| composition | unit cell volume [Å³], measured |
|---|---|
| Co (α, hcp, P63/mmc, 2 atoms per cell) | 22 |
| Rh2(SO4)3 (R-3, hexagonal axes, 102 atoms per cell, 153 K, X-ray diffraction) | 1240 |
| ScCl3 (DO5, R-3, hexagonal axes, Z = 6) | 630 |
| SrMg2Sb2 (P-3m1, 5 atoms per cell, diffraction) | 150 |
| Li2CuO2 (orthorhombic Immm, Immm, Z = 2, single crystal, 2 K, single-crystal neutron diffraction) | 99 |
| TiCr2 (Fd-3m, 24 atoms per cell) | 338 |
| Gd3Ag4Ge4 (orthorhombic, Immm, 22 atoms per cell, single crystal, single-crystal structure determination) | 445 |
| FeH12C4NCl4 (Pbcm, Z = 4, 260 K, diffraction) | 1190 |
| AgIO4 (tetragonal, I41/a, Z = 4) | 349 |
| HfFe2 (Fd-3m, 24 atoms per cell) | 346 |
| Cu2GeSe3 (Imm2, 12 atoms per cell, powder XRD) | 257 |
| TlCrF3 (tetragonal distorted perovskite, I4/mcm, 20 atoms per cell) | 309 |